CrSbF6 (R-3) (+3% shear strain between [1-100] and [0001]) was studied in DD-r2SCANH (remark: doubtful: the k-points may have missed a band edge, or a crossing of bands), where its computed band gap equals 5.90 eV.
Within r2SCAN, In2Al3N5 (R-3m) (+2% uniaxial strain along [11-20]) is found to have a computed band gap of 2.76 eV.
chalcopyrite CdGeAs2 was studied in HSE06, where its computed band gap equals 0.52 eV. Experimentally, it has a band gap of 0.57 eV.
SrMnP (P4/nmm) (at 3 GPa) was studied in HSE06 (remark: doubtful: the cell isn't fully relaxed), where its computed band gap equals 0.00 eV.
Within HSE06, a random alloy of Mg0.25Zn0.75V2O4 (I41/a) is found to have a computed band gap of 2.78 eV.
Within HSE06, LaAsP4 (P21/m) is found to have a computed band gap of 0.64 eV.
Within HSE06, Mo2RuIr5Al4 (I4/mmm) (+0.8% uniaxial strain along [100]) is found to have a computed band gap of 0.00 eV.
Within r2SCAN+rVV10, CsAgCu2Br4 (I222) is found to have a computed band gap of 2.19 eV.